{"compound": "trigonal AlSiP", "space_group": "No. 156", "method": "r2SCAN", "lattice parameter a [Å]": 3.860, "c-axis lattice parameter [Å]": 9.520, "D_calc [g/cc]": 2.326, "⟨dNN⟩ [Å]": 2.335, "shortest Al nearest-neighbour distance [Å]": 2.349, "longest Al–neighbour distance in the first coordination sphere [Å]": 2.474}
{"compound": "orthorhombic Sr2Ag4Zn3In", "space_group": "No. 21", "method": "r2SCAN", "lattice parameter a [Å]": 6.321, "unit-cell parameter b [Å]": 6.370, "c-axis lattice parameter [Å]": 11.20}
{"compound": "1T-TiTe2", "space_group": "No. 164", "experiment": "a = 3.777, c = 6.498 Å (diffraction structure refinement)", "method": "rVV10", "lattice parameter a [Å]": 3.833, "c-axis lattice parameter [Å]": 6.642}
{"compound": "rhombohedral SbI3", "space_group": "R-3", "experiment": "a = 7.47 Å (hR8)", "method": "BLYP", "remark": "it relaxed far from the starting structure", "lattice parameter a [Å]": 8.475, "c-axis lattice parameter [Å]": 35.816}